Reported measurements

| compound | unit cell volume [Å³], lab-measured |
|---|---|
| U3Si2 (tetragonal, P4/mbm, 10 atoms per cell, X-ray diffraction) | 208.3 |
| HfRe2 (C14, P63/mmc, Z = 4) | 204 |
| CuI (F-43m, 8 atoms per cell, neutron diffraction) | 220.8 |
| Al2MnO4 (spinel, Fd-3m, Z = 8) | 567.7 |
| Al2Fe3Si3O12 (Ia-3d, 160 atoms per cell, 293 K, diffraction) | 1531 |
| RbCrH4C4O10 (C2/m, 40 atoms per cell, 293 K, diffraction) | 488.8 |
| PrP3O9 (C2221, 52 atoms per cell, diffraction) | 701.3 |
| TeH12C4Se2Cl4 (P21/c, 46 atoms per cell, 100 K, diffraction) | 651.5 |
| BaS3 (P-421m, Z = 2, single crystal, X-ray diffraction) | 196.8 |
| FeN (zincblende, F-43m, Z = 4) | 79.9 |
| K3Bi (P63cm, Z = 6, single crystal, 295 K, single-crystal X-ray diffraction) | 1082 |
| BaCu2Si2O7 (orthorhombic, Pnma, 48 atoms per cell, Pnma setting, diffraction) | 623.7 |
| Li2BeF4 (R-3, hexagonal axes, 126 atoms per cell, diffraction) | 1363 |
| GdMnO3 (orthorhombic distorted perovskite (Pbnm), Pnma, Z = 4, single crystal, Pbnm setting) | 231.8 |
| Ru (hcp (A3), P63/mmc, 2 atoms per cell, 293 K) | 27.14 |
| Nd3Sb4Pt7 (C2/m, 28 atoms per cell, diffraction) | 568.6 |
| EuO (Fm-3m, 8 atoms per cell) | 135.9 |
| CeCuSn (P63mc, Z = 2, polycrystal, powder X-ray diffraction) | 143.1 |
| LiCu3TiTe4 (P-43m, 9 atoms per cell, single crystal, 293 K, single-crystal X-ray diffraction) | 214.2 |
| Ba3MgTa2O9 (hexagonal perovskite, P-3m1, Z = 1, ceramic, 298 K) | 204.9 |
| Ce4Si2O7Se3 (tetragonal, I41/amd, Z = 8) | 2174 |
| NbSbF10 (P-1, 24 atoms per cell, diffraction) | 376.6 |
| NiS (R3m, hexagonal axes, 18 atoms per cell, diffraction) | 251.2 |
| AsPbClO2 (P212121, 40 atoms per cell, diffraction) | 782.5 |
| TlCrO3 (Pnma, Z = 4, 293 K, synchrotron X-ray powder diffraction) | 219.1 |
| TaRu (P4/mmm, Z = 1, diffraction) | 31.59 |
| CuH8C6N4Cl2 (P-1, Z = 2, 100 K, diffraction) | 445.8 |
| EuBi2BrO4 (P4/mmm, 8 atoms per cell, powder X-ray diffraction) | 139.7 |
| C10H4S (P21/c, Z = 4, 173 K, diffraction) | 645 |
| Cs3ZnI4NO3 (Pnma, Z = 4, diffraction) | 1677 |
| Co2H10C12S2O11 (C2/c, Z = 4, 173 K, diffraction) | 1555 |
| Sr2TiO4 (tetragonal layered perovskite, I4/mmm, Z = 2, powder, from SrCO3 + TiO2, annealed 1100 C, X-ray diffraction) | 189.4 |